Computed values

[r2SCAN+rVV10] tetragonal Y5Te4S (space group I4/mmm, tetragonal): width of the photon-energy range with hyperbolic dispersion = 0.57 eV, mean imaginary part of the interband dielectric function from 800 to 2500 nm = 14
[r2SCAN+U shifted to the HSE06 gap] monoclinic VOF (space group P2/m, monoclinic): refractive index at 589 nm in a direction 36° from the a axis = 2.20, refractive index nb at 589 nm = 2.56, index of refraction at 589 nm for light polarized 37° from the c-axis = 3.54
[HISS+SOC] Mg3ZnSe4 (space group R-3m): calculated energy gap = 2.06 eV
[PBEsol+D3(BJ)] monoclinic C6H4Br2S (space group P21/c, monoclinic): calculated minimum direct energy gap = 2.708 eV
[r2SCAN with spin–orbit coupling] tetragonal Hf2Ni9Zn (space group P4/mmm, tetragonal): Hf orbital moment for magnetization along the c axis = -0.002 Bohr magnetons, mL(Hf) with spins along the a direction = -0.002 Bohr magnetons
[r²SCAN] orthorhombic Ba4InSbO8 (space group Cmmm, orthorhombic): compression modulus = 105 GPa
[r²SCAN] Li8N2Te (space group I41md): mean Li Bader volume = 3.4 Å^3, mean N Bader volume = 25.6 Å^3, mean Te Bader volume = 52.3 Å^3
[GGA-PBEsol] BeO (space group P42/mnm), -2% biaxial strain in the (110) plane: calculated minimum direct energy gap = 7.351 eV [observed: unstrained BeO (P63mc): band gap = 10.6 eV]
[r²SCAN] monoclinic Ca2Os2O7 (space group C2, monoclinic): Bader partial charge averaged over Ca sites = 1.62 e, Bader partial charge averaged over Os sites = 2.40 e, Bader partial charge averaged over O sites = -1.15 e
[HSE06 with spin–orbit coupling] hexagonal MoS2 (space group P-6m2, hexagonal), valence-band holes: Seebeck coefficient at 900 K and a carrier concentration of 1e+18 cm⁻³ = 645 uV/K, Seebeck coefficient at 900 K and a carrier concentration of 1e+19 cm⁻³ = 447 uV/K, Seebeck coefficient at 900 K and a carrier concentration of 1e+20 cm⁻³ = 257 uV/K, Seebeck coefficient at 900 K and a carrier concentration of 1e+21 cm⁻³ = 118 uV/K
[HSE12] TaPtSi (space group P63mc): DOS within ~0.2 eV of EF = 0.401 states/eV per atom
[HSE06+BSE] ferruccite (NaBF4) (space group Cmcm): ground-state direct-exciton binding energy = 2.344 eV, lowest dipole-allowed exciton energy = 8.848 eV, refractive index n at 589 nm with electron-hole interaction = 1.346 [observed: refractive index = 1.3012 (orthorhombic, at 589 nm, middle principal value)]
[SevenNet-0 (machine-learned potential)] monoclinic MnFe4Pt3 (space group Pm, monoclinic), -1% (001) biaxial strain: mean in-plane stress σ∥ (positive = tensile) = -2.136 GPa
[GGA-PBEsol] MgCdZn2O4 (space group P-42m): Debye temperature (elastic) = 353.3 K
[r²SCAN] hexagonal Sc2Mn3Ru (space group P63/mmc, hexagonal): mean Sc Bader volume = 11.5 Å^3, mean Mn Bader volume = 16.7 Å^3, mean Ru Bader volume = 24.4 Å^3
[HSE] ScAg2BiS4 (space group P2/m): volume = 21.0 Å^3/atom
[r²SCAN] orthorhombic YAuSi (space group Immm, orthorhombic): first-neighbor distance r(Si–Si) = 2.34 angstrom, distance between the nearest gold and silicon atoms = 2.43 angstrom, distance between the nearest yttrium and gold atoms = 3.11 angstrom
[r2SCAN+U+rVV10] TlSr2MnCl8 (space group P2/m): energy above the convex hull = 141 meV atom⁻¹, mass density = 3.34 g/cm3, E_form (SOC) = -1.928 eV/atom
[r2SCAN+U] monoclinic Li4Cr3VO8 (space group P2/m, monoclinic): electron effective mass mn* (density of states) = 22 m₀, Nc at 300 K = 2.6e+21 per cm³, CB1–CB2 separation within the CBM spin channel = 1.05 eV, effective mass of holes = 21 m₀, mdh* = 17 m₀, effective density of states for holes at T = 300 K = 1.8e+21 per cm³
[Boltzmann equation in PET-MAD, on a structure that the potential relaxed and DFT didn't] trigonal Y3Mg4In7Sn4N18 (space group P3, trigonal), temperature: 300, grain: 50: mean phonon thermal conductivity κph at 300 K and 50 nm grain size from the Boltzmann transport equation with a machine-learned interatomic potential = 4.78 W/mK
[r2SCAN+U+rVV10] rhombohedral NiRuF6 (space group R-3, rhombohedral): shear modulus G = 33 GPa, modulus of elasticity = 82 GPa
[HSE] hexagonal WMo3Te4S4 (space group P-6m2, hexagonal): calculated energy gap = 0.00 eV
[r2SCAN+U] PuGeF7 (space group P21): unsigned on-site spin magnetic moment (Pu, w/ SOC) = 4.24 Bohr magnetons, net μ_spin (SOC) = 4.85 μB per formula unit
[r²SCAN] orthorhombic NaBa2O (space group Cmme, orthorhombic): photon-energy span of the optically clear window above the lowest-lying plasmon mode = 0.79 eV, energy width of the hyperbolic regime = 0.00 eV, C* value in CIELAB colour space = 20, color coordinate L* = 74, redness (a*) = 5, CIELAB yellow-blue coordinate b* = 19
[r2SCAN+rVV10] amorphous In-Ga-Zn-O (cation ratio In:Ga:Zn = 72:23:5) (remark: a learned potential made the glass): ρ = 6.457 g/cm3, modulus of elasticity = 109.629 GPa, mean cation coordination number = 5.300, average bond length = 2.100 angstrom, E_form = -1.814 eV/atom
[r²SCAN] monoclinic AlTaO4 (space group C2/m, monoclinic): volume = 11.8 Å^3/atom [observed: volume = 11.73 Å³/atom (diffraction)]
[r2SCANh] Bi2Ti4O11 (space group C2/m): calculated energy gap = 3.33 eV [observed: Bi2Ti4O11 (monoclinic, C2/c): optical gap = 3.24 eV (powder, UV-Vis diffuse reflectance)]
[HSE] β-Si3N4, complex of a vacancy on the Si sublattice and the O interstitial (remark: v_Si–O_i(+2) can rearrange into a lower defect; v_Si–O_i can rearrange into a lower defect; v_Si can rearrange into a lower defect): E_bind (V_Si^{0} + O_i^{+1} + h⁺ ⇌ (V_Si-O_i)^{+2}, energy cost of separating the pair) = 4.33 eV
[r2SCAN with spin–orbit coupling] orthorhombic Bi2TiO5 (space group Pnma, orthorhombic), valence-band holes: Seebeck coefficient at 300 K and a carrier concentration of 1e+18 cm⁻³ = 660 uV/K, Seebeck coefficient at 300 K and a carrier concentration of 1e+19 cm⁻³ = 461 uV/K, Seebeck coefficient at 300 K and a carrier concentration of 1e+20 cm⁻³ = 264 uV/K, Seebeck coefficient at 300 K and a carrier concentration of 1e+21 cm⁻³ = 90 uV/K
[r2SCAN+rVV10 with HSE06 band edges] I4/mmm Dy2O2Te(101) on P42/mnm TiO2(110) (remark: 4f levels left out): valence band step from TiO2 to Dy2O2Te = 3.04 eV, conduction band step from TiO2 to Dy2O2Te = 1.33 eV
[r2SCAN+rVV10] orthorhombic NaAlBr4 (space group Pnma, orthorhombic): energy above the convex hull = 0.0 meV atom⁻¹, cohesive energy per atom = 3.27 eV/atom, mass density = 3.31 g/cm3
[r2SCAN+rVV10 with HSE06 band edges] Fm-3m CaO (100) deposited on P213 OsSi (100): valence band step from OsSi to CaO = -3.50 eV, conduction band step from OsSi to CaO = 1.02 eV